Computed values

C20H18I4N4O2 [P-1]; r²SCAN+rVV10; enthalpy of formation 0.03 eV per atom
hexagonal SnCuDy₃S₇ [P6₃]; DFT (r2SCAN); 11 component of the elastic stiffness tensor in Voigt notation 118 GPa; 12 component of the elastic stiffness tensor in Voigt notation 42.3 GPa; 13 component of the elastic stiffness tensor in Voigt notation 49.3 GPa; 33 component of the elastic stiffness tensor in Voigt notation 81.1 GPa; 44 component of the elastic stiffness tensor in Voigt notation 32.0 GPa
triclinic C₁₅H₁₀F₃N₅O₂ [P1̄]; hybrid DFT (HSE06); calculated bandgap energy 2.49 eV
orthorhombic Pt₃Cr₅ [Cmmm]; DFT (r2SCAN); worst-axis resistivity scaling figure of merit ρ0 × λ 14.5 ×10⁻¹⁶ Ω m²; transport spin polarization 8 %
monoclinic YSrF₅ [C2/c], Mg-on-Y substitution (MgY); r²SCAN with HSE06 band edges (remark: further charges may be stable); 300 K emission peak width (FWHM) for capture of a CBM electron by the 0 charge state 1.00 eV
tetragonal CuRbSi₂ [P4₂/mmc]; AM05; enthalpy of formation 0.70 eV per atom
Co3Mn3Ti2O16 [Cm]; r²SCAN+U; density of states effective mass for electrons 15 m_0; effective density of states in the conduction band at 300 K 1.5e+21 per cm³; separation between the lowest conduction band and the next one of the same spin 0.01 eV; hole mass 18 m_0; mh* (DOS) 14 m_0; effective density of states for holes at T = 300 K 1.3e+21 per cm³
orthorhombic CrCl₂F [Immm]; r²SCAN+U+rVV10; effective electron mass in the a direction 0.80 m_0; electron effective mass along the c axis 2.7 m_0; electron effective mass along b 25 m_0
orthorhombic CuBa₃ [Cmcm]; r²SCAN+rVV10; dNN(Ba–Cu) 3.17 Å
monoclinic InTlNa₂Br₄ [P2/m], +1.5% uniaxial deformation along [100]; hybrid DFT (HSE06); longest Br–X distance (X = first-shell neighbor) 3.349 Å; mean transverse strain ε_trans -0.464 %
cubic BaTiO3 [Pm-3m]; rigid-ion Morse (force field); average volume per atom 12.8 Å3/atom [measured: volume 12.86 Å³/atom (diffraction)]
orthorhombic TaSc₂FeS₆ [Imma]; r²SCAN+rVV10; largest atom-resolved magnetic moment 3.29 Bohr magnetons; magnetization 0.00 T; magnitude of the spin polarization at the Fermi level 0.00 %; E(lowest non-FM order) − E(FM) -12 meV per magnetic atom
tetragonal Ru₅Zr₂HfB₂ [P4/mbm]; DFT (r2SCAN); real relative permittivity (n² − k²) at 633 nm 16; Im(ε) at 633 nm 19
Ni5PtAl6 [Cmmm]; DFT (r2SCAN); wavelength of the reflectance dip 620 nm; R_min at the reflectivity dip 33 %
monoclinic W₂Ta [C2/m]; DFT (r2SCAN); electric field gradient Vzz at Ta 5.23 ×10²¹ V/m²; EFG asymmetry parameter η at the Ta site 0.08; unsigned quadrupole coupling constant (QCC) of Ta 401 MHz; position of the highest-frequency peak in the tantalum NQR spectrum 85.8 MHz
BiBrCl4 [C2/c]; hybrid DFT (HSE06); calculated bandgap in the monolayer limit 3.61 eV